According to r2SCAN+rVV10, PtSn(NH3)4Cl6 (space group Cmce) has an average volume per atom of 13.8 Å^3/atom. In the lab, it shows a volume of 14.23 Å³/atom (295 K, diffraction). At the DFT (r2SCAN) level, ZnAl2Se4 (space group I-4) shows an average volume per atom of 24.2 Å^3/atom. Measurements on ZnAl2Se4 (I-4) find a volume of 23.58 Å³/atom (diffraction). At the DFT (r2SCAN) level, Sc4Nb2C3O3 (space group P-3m1) shows an average volume per atom of 11.4 Å^3/atom. At the DFT (PBEsol) level, La2MnIr4As3 (space group P-4m2) (remark: not the ground state) shows an average volume per atom of 17.9 Å^3/atom. According to r2SCAN+rVV10, Cl9 In2 Ta3 (space group C2/m) has an average volume per atom of 24.7 Å^3/atom. According to DFT (PBEsol), Cd1 Pb3 S3 Se1 (space group R3m) has an average volume per atom of 24.7 Å^3/atom. According to DFT (r2SCAN), CaGeO3 wollastonite (space group P-1) has an average volume per atom of 14.5 Å^3/atom. Experiment gives it a volume of 14.31 Å³/atom (diffraction). According to r2SCAN+rVV10, Br4 Ca1 Sr1 (space group P2/m) has an average volume per atom of 34.2 Å^3/atom. At the DFT (r2SCAN) level, Ga2 O14 P4 Sr1 (space group P-1) shows an average volume per atom of 11.8 Å^3/atom. At the MS1 level, Sn1 V1 Zr1 (space group I4/mmm) shows an average volume per atom of 19.4 Å^3/atom. According to DFT (r2SCAN), Cr2Te3 (space group P-31c) has an average volume per atom of 25.8 Å^3/atom. Experimentally, Cr2Te3 (P-31c) has a volume of 24.27 Å³/atom (diffraction). According to r2SCAN+U, Mn1 O6 Sr1 W1 (space group P2_1/c) has an average volume per atom of 12.5 Å^3/atom. At the DFT (r2SCAN) level, BiIn2TeO8 (space group Cmmm) shows an average volume per atom of 13.1 Å^3/atom. At the HSE12s level, N1 Ru1 V3 (space group Pm-3m) shows an average volume per atom of 11.4 Å^3/atom. At the DFT (r2SCAN) level, Ba1 F5 In1 (space group Pmc2_1) shows an average volume per atom of 14.5 Å^3/atom. According to DFT (r2SCAN), Al2 Sc2 Zn1 (space group C2/m) has an average volume per atom of 19.1 Å^3/atom.